Calculations on PuLi₃Sb₂ [P3̄m1] with HSE yield a computed lowest direct bandgap of 0.45 eV.
Calculations on LaTlP₂S₆ [P2₁/c] with HSE yield a computed lowest direct bandgap of 3.56 eV, a computed band gap with SOC of 3.45 eV and a computed minimum direct band gap with spin-orbit coupling of 3.53 eV.
Calculations on HfSi₂N₄ [C2/c] with r²SCAN yield a computed lowest direct bandgap of 2.65 eV.
With HSE, we obtain for CeSe₂Br₂ [C2/m] a computed lowest direct bandgap of 1.48 eV and a computed band gap with SOC of 1.35 eV.
Calculations on HgLiNa₂F₆ [P1] with HSE yield a computed lowest direct bandgap of 1.68 eV and a computed band gap with SOC of 1.57 eV.
With HSE, we obtain for MnCe₂Tl₂Se₆ [C2/m] a computed lowest direct bandgap of 1.21 eV and a computed band gap with SOC of 1.10 eV.
Calculations on LiRhI₄O₁₂ [P1̄] with r²SCAN+rVV10 yield a computed lowest direct bandgap of 1.78 eV and a computed band gap with SOC of 1.77 eV.
Calculations on CsBi(SeO4)2 [R-3] with HSE yield a computed lowest direct bandgap of 4.88 eV, a computed band gap with SOC of 4.29 eV and a computed minimum direct band gap with spin-orbit coupling of 4.34 eV.
Calculations on defect chalcopyrite cadmium gallium telluride with HSE yield a computed lowest direct bandgap of 2.02 eV, a computed band gap with SOC of 1.71 eV and a computed minimum direct band gap with spin-orbit coupling of 1.71 eV.
With HSE, we obtain for Ca₄BaTe₅ [I4/mmm] a computed lowest direct bandgap of 2.13 eV and a computed band gap with SOC of 1.82 eV.
With HSE, we obtain for NH₄RbSO₄ [Pnma] a computed lowest direct bandgap of 7.05 eV and a computed band gap with SOC of 7.05 eV.
Calculations on RbCrSnO4 [Pm] with HSE yield a computed lowest direct bandgap of 4.30 eV and a computed band gap with SOC of 4.18 eV.
Calculations on Mn₄Mg₅Li₂₂N₁₈ [P1] with r²SCANh yield a computed lowest direct bandgap of 0.71 eV, a ρ_calc of 2.56 g/cc and an energy relative to competing phases of 54 meV/atom.
With r²SCAN+rVV10, we obtain for Sr₄GeAs₄ [P4₂/nmc] a computed lowest direct bandgap of 0.33 eV.
With vdW-DF-cx, we obtain for spinel Sc₂ZnS₄ a computed lowest direct bandgap of 0.47 eV. When Sc2ZnS4 (Fd-3m) is measured, the band gap is 2.07 eV (powder, diffuse reflectance).
Calculations on HgTlCl₃ [Pnma] with HSE yield a computed lowest direct bandgap of 4.11 eV. As measured, HgTlCl3 (Pnma) has a band gap of 2.74 eV (single crystal, 292 K, optical absorption edge).